DFT results

compound, symmetry, system, functional, formation energy [eV per atom], expt.
In2AlSb2As, "I-4m2, #119", -, LDA, -0.1, -
AlSn2TaO8, P2, -, r2SCAN, -2.5, -
ErB2C2, "P4/mbm, #127", -, PBE, -0.4, -
BaBiTeS2, "P21/c, #14", -, r2SCAN+rVV10, -1.2, -
Heusler ScAu2In, -, -, r2SCAN, -0.7, -
Cs2BrCl5, "P21/m, #11", -, HSE06, -1.1, -
RbK3Cl4, "Pm-3m, #221", -, HSE06, -2.1, -
BaSrCe2O6, "P21/m, #11", -, r2SCAN, -3.4, -
Ti4Cu2Al3B10, "Cmmm, #65", ISPIN = 1, r2SCAN, -0.7, -
Cs2Te, "Fm-3m, #225", -, r2SCAN, -1.2, "Cs2Te (Pnma): formation enthalpy = -363 kJ/mol (at 298.15 K, by solution calorimetry)"
Hg2UO4, "C2/m, #12", -, r2SCAN+rVV10, -2.0, -
SnSi3, Fmm2, -, r2SCAN, 0.2, -
Na3AuN4, "P-3m1, #164", -, r2SCAN, -0.1, -
CaTiF6, "Imma, #74", -, r2SCAN, -3.8, -
CeNi2, "Imma, #74", -, PBE, -0.3, -
NaGa2, "P4/nmm, #129", -, r2SCAN, -0.1, -
Fe3CrO6, "R32, #155", -, r2SCAN+U, -1.9, -
PbThF6, "Pmma, #51", -, r2SCAN+rVV10, -3.8, -
Y3AlBr3, Pm-3m, -, r2SCAN, -1.4, -
Ca3Sc2Zr3O12, "Ia-3d, #230", -, r2SCAN, -3.5, -
Ra3Pb, "P63/mmc, #194", -, PBE, -0.2, -
Rb2CuF5, "P4/mmm, #123", -, HSE06, -2.3, -
Hf2Ir5AlB2, "P4/mbm, #127", -, PBE, -0.8, -
HfThSi2O8, "I-4m2, #119", -, MACE-MPA-0 (machine-learned potential), -3.4, -
SrPtF6, "R-3m, #166", -, r2SCAN, -2.6, -
Tl3MoH5TeO9, "P1, #1", -, r2SCAN+rVV10, -1.3, -
FeCoB, "Ima2, #46", -, PBE, -0.3, -
Sr2ScNbO6, "Fm-3m, #225", -, r2SCAN, -3.4, -
KFe2Se2, "C2/m, #12", -, r2SCAN, -0.7, -
HfCl4, "P2/c, #13", -, r2SCAN+rVV10, -2.2, formation enthalpy = -237 kcal/mol (298 K)
AlTiCN, "P3m1, #156", -, PET-MAD-S 1.6 (machine-learned potential), -1.0, -
LiTcO4, "Cmcm, #63", -, r2SCAN, -1.8, -